formula & symmetry & functional & cell volume per atom [A^3/atom] & measured \\
\hline
Fr4ZnAsP & R3m & optB86b-vdW & 44.8 & - \\
NbScPb$_2$O$_6$ & P4/mmm & PBEsol+U & 13.3 & - \\
K$_2$O & P4$_2$/mnm & LDA & 23.6 & K2O (Fm-3m): volume = 22.22 Å³/atom (diffraction) \\
Hg$_2$LiBSe$_4$ & I$\bar{4}$ & HSE06 & 23.0 & - \\
AlZn$_2$AgLa$_4$ & C2 & PBEsol & 25.8 & - \\
Sr2InSi & Amm2 & r²SCAN & 32.1 & - \\
SnBi$_2$CaO$_6$ & R3 & r²SCAN & 14.8 & - \\
TlGaSe$_2$O$_8$ & C2/m & r²SCAN & 15.2 & - \\